Calculated properties

Q: What does DFT-r2SCAN give for BaSrTc2O6 [P4/mmm, No. 123]?
A: The largest atomic moment is 1.45 μB, the magnetisation is 0.00 T and the lead of parallel spins over the best other order is -423 meV per magnetic atom.

Task: estimate the r2SCAN+rVV10 result for CmBO3 [P21/c, No. 14].
Answer: largest atomic moment 6.34 μB, magnetisation 0.00 T and lead of parallel spins over the best other order -13.4 meV per magnetic atom

Q: What does DFT-r2SCAN give for CoTiNb2S6 [P6322, No. 182]?
A: The largest atomic moment is 2.01 μB, the magnetisation is 0.09 T, the size of the spin polarisation at Fermi level is 49 % and the lead of parallel spins over the best other order is 39 meV per magnetic atom.

Task: estimate the r2SCAN+rVV10 result for Ba2CoRhN2 [P-3m1, No. 164].
Answer: largest atomic moment 0.98 μB and magnetisation 0.00 T

Task: estimate the DFT-PBE result for FeCuSb [P4/nmm, No. 129].
Answer: largest atomic moment 2.43 μB, magnetisation 0.56 T, size of the spin polarisation at Fermi level 8 % and lead of parallel spins over the best other order 29 meV per magnetic atom
Measurements on FeCuSb (P4/nmm) find an ordered moment of 1.5 μB (for Fe, neutron powder diffraction) and a saturation moment per atom of 0.5667 μB (polycrystal, 2 K, SQUID magnetometry).

Q: What does DFT-r2SCAN give for La6Co13Sn [I4/mcm, No. 140]?
A: The largest atomic moment is 1.89 μB, the magnetisation is 0.64 T, the size of the spin polarisation at Fermi level is 31 % and the lead of parallel spins over the best other order is 12 meV per magnetic atom.

Task: estimate the r2SCAN+U result for Li2FeO4 [I-42d].
Answer: largest atomic moment 1.42 μB, magnetisation 0.00 T and lead of parallel spins over the best other order -14 meV per magnetic atom

Q: What does r2SCAN+rVV10 give for TcCl3 [C2/m, No. 12] (remark: the magnetic order is undecided)?
A: The largest atomic moment is 0.71 μB, the magnetisation is 0.00 T and the lead of parallel spins over the best other order is -1 meV per magnetic atom.